{"compound": "NaGe3P3", "space_group": "Pmc21", "observed": "a = 3.628, b = 8.407, c = 10.332 Å (93 K, diffraction, on the paper's own axes)", "method": "RPBE", "lattice parameter along the a axis [Å]": 3.695, "b-axis lattice constant [Å]": 8.657, "c lattice constant [Å]": 10.781}
{"compound": "ordered In0.75Ga0.25P0.5Sb0.5", "space_group": "C2", "method": "r²SCAN", "lattice parameter along the a axis [Å]": 13.54, "b-axis lattice constant [Å]": 6.133, "c lattice constant [Å]": 6.120, "theoretical density [g/cm^3]": 5.244, "average nearest-neighbor distance ⟨d_NN⟩ [Å]": 2.528, "conventional unit cell angle β [deg]": 116.3}
{"compound": "CdCs2Ge3S8", "space_group": "P212121", "observed": "a = 7.419, b = 12.51, c = 17.084 Å (293 K, diffraction, on the paper's own axes)", "method": "vdW-DF2", "lattice parameter along the a axis [Å]": 7.663, "b-axis lattice constant [Å]": 12.826, "c lattice constant [Å]": 17.808}
{"compound": "stannite CdCu2GeSe4", "space_group": "I-42m", "system": "substitutional Sc on the Cd site (Sc_{Cd}), substituted fraction x = 1/5", "method": "r²SCAN", "lattice parameter along the a axis [Å]": 5.785, "c lattice constant [Å]": 11.08, "avg. dopant–NN distance (4 neighbors) [Å]": 2.611, "change in average atomic volume [%]": 0.396}
{"compound": "La6GeTe3S2", "space_group": "C2/m", "method": "r²SCAN", "lattice parameter along the a axis [Å]": 7.583, "b-axis lattice constant [Å]": 13.11, "c lattice constant [Å]": 7.842}
{"compound": "PtSnHfSe6", "system": "substitutional Pb on the Sn site (Pb_{Sn}) in a sheet, substituted fraction x = 1/4", "method": "r²SCAN", "lattice parameter along the a axis [Å]": 6.523, "geometric thickness (center to center of the outermost atoms) [Å]": 3.043, "avg. dopant–NN distance (6 neighbors) [Å]": 2.808, "relative change in area per atom [%]": 0.771}
{"compound": "ordered AgZnAl0.5Ga0.5Se3", "space_group": "P1", "system": "under uniaxial strain of -1.5% in the [010] direction", "method": "HSE06", "lattice parameter along the a axis [Å]": 7.112, "b-axis lattice constant [Å]": 6.993, "c lattice constant [Å]": 7.206, "theoretical density [g/cm^3]": 5.230, "average nearest-neighbor distance ⟨d_NN⟩ [Å]": 2.436, "distance from silver to the closest atom in its first coordination shell [Å]": 2.642}
{"compound": "ordered Cd0.75Zn0.25S0.25Te0.75", "space_group": "R3m", "method": "r²SCAN", "lattice parameter along the a axis [Å]": 4.434, "c lattice constant [Å]": 43.64, "theoretical density [g/cm^3]": 5.479, "average nearest-neighbor distance ⟨d_NN⟩ [Å]": 2.660}
{"compound": "RhAlF6", "space_group": "R-3", "system": "under uniaxial strain of +1.5% in the [1-100] direction", "method": "r²SCAN", "lattice parameter along the a axis [Å]": 4.906, "c lattice constant [Å]": 13.02, "theoretical density [g/cm^3]": 4.508, "average nearest-neighbor distance ⟨d_NN⟩ [Å]": 1.829, "distance from fluorine to the closest atom in its first coordination shell [Å]": 1.806, "longest F bond length in the first coordination shell [Å]": 1.983}
{"compound": "Pt3YP", "space_group": "P4mm", "system": "biaxially strained by -1% in the (001) plane", "method": "r²SCAN", "lattice parameter along the a axis [Å]": 3.937, "c lattice constant [Å]": 5.530, "theoretical density [g/cm^3]": 13.66, "average nearest-neighbor distance ⟨d_NN⟩ [Å]": 2.425, "distance from platinum to the closest atom in its first coordination shell [Å]": 2.239, "longest Pt bond length in the first coordination shell [Å]": 2.360}
{"compound": "α-BeCl2", "observed": "a = 5.285, b = 9.807, c = 5.227 Å (diffraction, on the paper's own axes)", "method": "rVV10", "lattice parameter along the a axis [Å]": 5.122, "b-axis lattice constant [Å]": 9.630, "c lattice constant [Å]": 5.249}
{"compound": "rock-salt LaP", "space_group": "Fm-3m", "observed": "a = 6.01 Å (rock-salt)", "method": "B3LYP", "lattice parameter along the a axis [Å]": 6.133}